Calculated properties

Q: What does HSE06 give for RhPt (space group I41/amd)?
A: The N(E) within ~0.2 eV of EF is 1.108 states/eV per atom and the mean Fermi speed is 4.616 10⁵ m/s.

Task: estimate the r2SCAN result for ScHf4Zr3 (space group Pmm2).
Answer: formation energy from the elements 0.02 eV/atom

Task: estimate the PET-OMAD-S (machine-learned potential) result for IrRh2Al3 (space group P4/mmm).
Answer: GH 104.5 GPa, Young's modulus (Voigt–Reuss–Hill average) 267.5 GPa, C11 319.1 GPa, C12 144.1 GPa, C13 145.1 GPa and C33 313.3 GPa

Q: What does r2SCAN+D3(BJ)-ATM give for triclinic NbS2IBr (space group P-1, #2)?
A: The computed band gap is 1.60 eV.

Task: estimate the r2SCAN result for tetragonal BaYMn4P4 (space group P4/mmm, #123).
Answer: elastic stiffness C11 150 GPa, elastic stiffness C12 36.8 GPa, elastic stiffness C13 34.4 GPa, elastic stiffness C33 76.7 GPa, elastic stiffness C44 39.1 GPa and elastic stiffness C66 51.2 GPa

Task: estimate the r2SCAN result for Ag2CdSiS4 (space group Pmn21).
Answer: V/N 22.2 A^3/atom

Q: What does r2SCAN give for tetragonal PrPS4 (space group I41/acd, #142) (600 K)?
A: The 50% thermal conductivity accumulation frequency is 30 cm-1 and the 90% thermal conductivity accumulation frequency is 62 cm-1.

Q: What does PBEsol give for rhombohedral Pb2Cd2S3Se (space group R-3m, #166) (remark: doubtful)?
A: The ε∞ (isotropic average) is 14.59, the average lattice thermal conductivity at room temperature is 1.232 W/m-K, the in-plane (⊥ c) lattice thermal conductivity at room temperature is 1.248 W/m-K, the κL along the c axis at room temperature is 1.202 W/m-K, the average κL at room temperature (isotopically pure) is 1.234 W/m-K and the n_avg (long-wavelength limit, mean over directions) is 3.819.

Task: estimate the r2SCAN result for the (100) surface of westerveldite (FeAs) (terminated by a half-occupied layer of Fe over As).
Answer: workfunction 4.27 eV

Q: What does r2SCAN + SOC give for conduction electrons in hexagonal DyCuSn (space group P63/mmc, #194) (remark: The undoped crystal's own electrons and holes change the coefficient by 10 μV/K or more up to 10²¹ per cm³ at 300 K, up to 10²¹ at 600 K and up to 10²¹ at 900 K, and the second set's often at heavier doping and lower temperature too. Those values hang on the overlap, and on giving electrons and holes the same relaxation time. r2SCAN can close a real gap. In the DFT code and without spin-orbit coupling, HSE06 gives these bands no gap)?
A: The S at carrier concentration 1e+18 cm⁻³ and T = 900 K is -11 μV K⁻¹, the S at carrier concentration 1e+19 cm⁻³ and T = 900 K is -11 μV K⁻¹, the S at carrier concentration 1e+20 cm⁻³ and T = 900 K is -11 μV K⁻¹ and the S at carrier concentration 1e+21 cm⁻³ and T = 900 K is -13 μV K⁻¹.

Task: estimate the r2SCAN with HSE06 band edges result for O-site N (N_O) in trigonal La2O2Se (space group P-3m1, #164).
Answer: 0–0 transition energy for electron capture starting from charge state 0 2.56 eV, dFC (electron capture, initial charge state 0) 0.60 eV, mean phonon energy of the q → q − 1 electron-capture transition with q = 0 34 meV, Huang–Rhys factor (lower bound) for electron capture in the 0 charge state 17.4, classical nonradiative multiphonon (NMP) barrier for electron capture in charge state 0 1.62 eV and peak emission energy Eem for electron capture at charge 0 (if radiative) 1.96 eV

Task: estimate the r2SCAN result for rhombohedral BaYInWO6 (space group R3m, #160).
Answer: formation energy from the elements -2.73 eV/atom

Task: estimate the r2SCAN result for orthorhombic ZrTi2Mn (space group Immm, #71).
Answer: plasma frequency ωp 3.80 eV, rms band velocity at the Fermi level 3.91 ×10⁵ m/s, bulk resistivity × electron mean free path 13.9 ×10⁻¹⁶ Ω m², ħω_p,min 3.64 eV, maximum plasma frequency 3.89 eV and resistivity–mean free path product along the best axis 13.1 ×10⁻¹⁶ Ω m²

Q: What does PBEsol give for the (001) surface of rhombohedral NiGaO3 (space group R-3, #148) (8.8-Å-thick slab)?
A: The maximum local spin moment is 1.356 μ_B.

Q: What does PBE0 give for a vacancy–C defect pair (V_N–C_B) in zinc-blende BN (remark: C_B–v_N(-2) can rearrange into a lower defect; the host may rearrange around C_B–v_N(-2); C_B–v_N can rearrange into a lower defect; v_N can rearrange into a lower defect)?
A: The association energy for C_B^{1-} + V_N^{1-} ⇌ (C_B-V_N)^{2-} (> 0 is attractive) is 3.55 eV.

Task: estimate the r2SCAN+rVV10 result for orthorhombic Ba4SeCl6 (space group Imm2, #44).
Answer: energy spacing of the two uppermost valence bands 0.39 eV

Experiment gives ZrCoSb (F-43m) a Young's modulus of 207 GPa (half-Heusler, polycrystal, PEM).
Q: What does rev-vdW-DF2 give for half-Heusler ZrCoSb (space group F-43m, #216)?
A: The effective isotropic shear modulus μ is 79.6 GPa, the polycrystalline Young's modulus E is 201 GPa, the isotropic transverse contraction ratio is 0.262, the C11 is 276 GPa, the C12 is 73.4 GPa and the C13 is 73.4 GPa.

Experiment gives CoB (Pnma) a volume of 7.86 Å³/atom (diffraction).
Q: What does r2SCAN give for orthorhombic CoB (space group Pnma, #62)?
A: The V/N is 7.5 A^3/atom.

Q: What does r2SCAN give for the (010) surface of monoclinic Hf6C5 (space group C2/m, #12) (terminated by a half-occupied layer of Hf2C over Hf2C2)?
A: The workfunction is 2.96 eV.

Q: What does r2SCAN+U ΔSCF, scaled to measurement give for triclinic La12OCl34 (space group P-1, #2)?
A: The estimated E_abs (Ce³⁺, lowest 4f→5d) is 3.62 eV.

Task: estimate the r2SCAN result for tetragonal CeCoGeH (space group P4/nmm, #129).
Answer: EFG Vzz (Co) -3.64 ×10²¹ V/m², asymmetry parameter of the electric field gradient at Co 0.02, absolute value of eQV_zz/h at the cobalt nucleus 37.0 MHz, position of the highest-frequency peak in the cobalt NQR spectrum 7.92 MHz, EFG Vzz (Ge) 4.34 ×10²¹ V/m² and asymmetry parameter of the electric field gradient at Ge 0.11

Q: What does r2SCAN+rVV10 with HSE06 band edges give for Se-site N (N_Se) in monoclinic Ag2CdSiSe3S (space group Cm, #8) (4b site (0.12, 0.22, 0.72), under growth conditions most favorable to the defect)?
A: The E_form at the VBM (q = 0) is 3.25 eV and the E_form at the VBM (q = -1) is 3.39 eV.

Task: estimate the HSE06 + SOC result for holes in CdInSbSe (space group R3m).
Answer: S at carrier concentration 1e+18 cm⁻³ and T = 900 K -21 μV K⁻¹, S at carrier concentration 1e+19 cm⁻³ and T = 900 K 208 μV K⁻¹ and S at carrier concentration 1e+20 cm⁻³ and T = 900 K 146 μV K⁻¹

Task: estimate the HSE12s result for Zn-site Ga (Ga_Zn) in rhombohedral Sc4Ir2PdZn (space group R-3m, #166) (substituted fraction x = 1/4).
Answer: N(E) within ~0.4 eV of EF 0.417 states/eV per atom